According to MACE-MPA-0 (machine-learned potential), a (100)-oriented surface of Ga₃PtLa (space group I4mm, tetragonal) (thickness t = 8.7 Å) has a surface energy of 1.03 J/m². According to DFT (r2SCAN), PtRhNi (space group Cm, monoclinic) has a 46 component of the elastic stiffness tensor in Voigt notation of 3.2 GPa. According to r²SCAN + SOC, PdSi3P2 (space group P1) has an energy separation of the spin-split valence bands of 11 meV, a spin splitting Δ_CB of 0.00 meV and a SOC-induced spin-splitting parameter α (conduction band) of 0.06 eV Å. According to DFT (r2SCAN), AlZn₂Cu₈ (space group C2/m, monoclinic) has a modulus of the aluminum nuclear quadrupole coupling e²Qq/h of 0.976 MHz and an Al NQR frequency ν_NQR (highest line) of 0.290 MHz. At the vdW-DF2 level, MgBa₂ (space group I4/mmm, tetragonal) (using the Ba₂Al cell parameters) shows a mean density of states in a window of roughly ±0.2 eV centred on E_F of 1.266 states/eV per atom and a mean carrier speed at the Fermi energy of 3.244 10⁵ m/s. According to DFT (r2SCAN), the 121Sb Mössbauer spectrum of MnAl₂Sb₂P₆O₂₄ (space group R-3, rhombohedral) has a δ(Sb) relative to InSb of 9.82 mm/s, an antimony nuclear quadrupole coupling e²Qq of -0.83 mm/s, a zz component of the Sb electric-field-gradient tensor in its principal axis system of 1.90 ×10²¹ V/m² and a Sb-site field-gradient asymmetry parameter of 0.00. According to DFT (r2SCAN), Al₃PdMg₂ (space group P6₃/mmc, hexagonal) has a DOS at E_F of 0.26 per eV per atom. According to r²SCAN + SOC, Fe₉Nb₂Sc (space group R-3m, rhombohedral) has a dimensionless magnetic hardness (κ) of 0.53, an upper limit of the energy product of 336 kJ/m³ and a spin magnetization of 1.30 T. According to r²SCAN + SOC, electrons in SiSeS (space group P2₁/c, monoclinic) has a peak relaxation-time-normalized power factor at 300 K of 24 ×10¹⁰ W/(m K² s), a peak relaxation-time-normalized power factor at 600 K of 50 ×10¹⁰ W/(m K² s) and a peak relaxation-time-normalized power factor at 900 K of 71 ×10¹⁰ W/(m K² s). According to DFT (r2SCAN), GaCrTiC (space group P-6m2, hexagonal) has a maximum ρλ over the transport axes of 78.9 ×10⁻¹⁶ Ω m² and a current spin polarization of -53 %. According to r²SCAN with HSE06 band edges, a substitutional Si impurity at the P site (Si_P) in zinc-blende AlP (space group F-43m, cubic) (optimal growth conditions for forming the defect) has an energy of defect formation with the Fermi level at the gap centre of 1.37 eV. According to DFT (r2SCAN), Rh₆VTi₅ (space group Immm, orthorhombic) has a d_NN(Ti–Rh) of 2.57 Å and a d_NN(Ti–V) of 2.71 Å. At the DFT (r2SCAN) level, In₂Au₁₅Sr₂ (space group R-3m, rhombohedral) shows a Sr 4d contribution to N(E_F) in states per eV per Sr atom of 0.38, an Au 5d contribution to N(E_F) in states per eV per Au atom of 0.11, an In 5s contribution to N(E_F) in states per eV per In atom of 0.072 and an In 5p contribution to N(E_F) in states per eV per In atom of 0.85. At the r²SCAN+rVV10 level, Sn₂K₂CsBr₇ (space group Imm2, orthorhombic) shows a number of 5p electrons per cesium atom in filled states of 6.0, a centroid of the occupied Cs 5p PDOS (E_VBM = 0) of -7.93 eV, a number of 3p electrons per potassium atom in filled states of 6.0, a centroid of the occupied K 3p PDOS (E_VBM = 0) of -12.97 eV, a number of 5s electrons per tin atom in filled states of 1.9 and a centroid of the occupied Sn 5s PDOS (E_VBM = 0) of -5.44 eV. At the r²SCAN+rVV10 level, K₄HI₂Cl (space group P2/m, monoclinic) shows an electron effective mass along [010] of 0.75 m_e, an electron effective mass in a direction tilted 11 degrees from the perpendicular to the ab plane of 0.78 m_e and a m_e* at 11° from a of 0.93 m_e. At the DFT (r2SCAN) level, BaPd6Sn4 (space group P-6m2) shows a number of 5p electrons per tin atom in filled states of 2.7 and a tin 5p band centre (filled states only, Fermi level at zero) of -3.35 eV. According to hybrid DFT (HSE06), RuGaSrO₅ (space group C2/c, monoclinic) has a theoretical bandgap energy of 2.34 eV. According to DFT (r2SCAN), chalcopyrite ZnGeAs₂ has a bulk elastic modulus of 70 GPa. According to DFT (r2SCAN), Ti₂Se₃S (space group R-3m, rhombohedral) has a bulk elastic modulus of 49 GPa. At the DFT (r2SCAN) level, Rh₂NiMo (space group Pmmn, orthorhombic) shows a bulk elastic modulus of 278 GPa. At the r²SCAN+DMFT at 600 K with a fixed double counting level, SnRhZr (space group P-62c, hexagonal) shows a spectral weight on magnetic ions normalised to the total at the poorer edge of the DMFT energy gap, assigned 0 if there is no gap or a broad band sets it of 0.00 %. At the r²SCAN+rVV10 level, C₁₉H₃₀I₂N₅Rh (space group P1, triclinic) shows an electron DOS mass m_de of 10 m_e, a CB effective density of states at 300 K of 8.4e+20 cm⁻³, an energy distance from the lowest conduction band to the next of 0.29 eV, a m_h* of 15 m_e, a density-of-states mass m_d* for holes of 8.4 m_e and a valence-band effective DOS at 300 K of 6.1e+20 cm⁻³. At the the bands' velocities (r²SCAN, with PBEsol's spin-orbit correction) level, Pt₂Pd₂Ca₂P₃ (space group I-4m2, tetragonal) shows a Drude plasma energy at the r2SCAN level, with any correction for the spin-orbit interaction of 3.24 eV. At the r²SCAN+rVV10 level, Sb(0001) deposited on W₂C(111) shows a work of separation W_sep of 1.88 J/m², an equilibrium contact angle of 0 ° and an interfacial separation of 1.54 Å. According to rigid-ion Morse (force field), TiMg₆O₈ (space group Fm-3m, cubic) has a Voigt–Reuss–Hill shear modulus of 82.26 GPa, a VRH Young's modulus of 206.5 GPa, a C11 of 229.0 GPa, a C12 of 96.32 GPa, a C44 of 95.00 GPa and a polycrystalline Poisson's ratio ν (Hill average) of 0.255. At the hybrid DFT (HSE06) level, Cs2PuO3 (space group Cmc21) shows a theoretical minimum vertical gap between the valence and conduction bands of 3.17 eV. At the hybrid DFT (HSE06) level, Ti₂LiNaO₄ (space group P1, triclinic) shows a max. abs. magnetic moment per Ti atom (within atomic spheres) of 0.67 μ_B. According to DFT (r2SCAN), YB₂C₂ (space group P4/mbm, tetragonal) has a highest lattice vibrational frequency of 1339 1/cm, a mean phonon frequency of 593 1/cm, a Debye temperature from the first moment of the phonon density of states of 1137 K, a maximum phonon gap of 114 1/cm, a zero-point vibrational energy (ZPVE) of 110.3 meV per atom and a c_v at 298 K of 0.523 kJ/(kg K). As measured, it has a Debye temperature of 680 K (polycrystal, calorimetric, T^3 term of the heat capacity). According to r²SCAN+rVV10, InTl₂RbBr₄ (space group P2/m, monoclinic) has a m_e* along [101] of 0.28 m_e, an electron effective mass along [010] of 0.28 m_e and a m_e* along [10−1] of 1.0 m_e. According to DFT (PBEsol), BiLu₂PO₈ (space group C2, monoclinic) (remark: without LO-TO splitting) has a highest optical phonon frequency at Γ of 964 1/cm. At the r²SCAN with HSE06 band edges level, a vacancy on the Mg sublattice (V_Mg) in Ga₄MgO₇ (space group C2/c, monoclinic) (optimal growth conditions for forming the defect) (remark: further charges may be stable) shows a formation energy at the VBM for charge state +4 of 3.77 eV, a formation energy at the VBM for charge state +3 of 3.09 eV, a formation energy at the VBM for charge state +2 of 2.89 eV, a formation energy at the VBM for charge state +1 of 4.18 eV, a formation energy at the VBM for charge state 0 of 5.48 eV and a formation energy at the VBM for charge state -1 of 6.93 eV. According to hybrid DFT (HSE06), Y3Sc3Zn2N2 (space group R-3m) has a cell volume per atom of 19.3 Å³ per atom.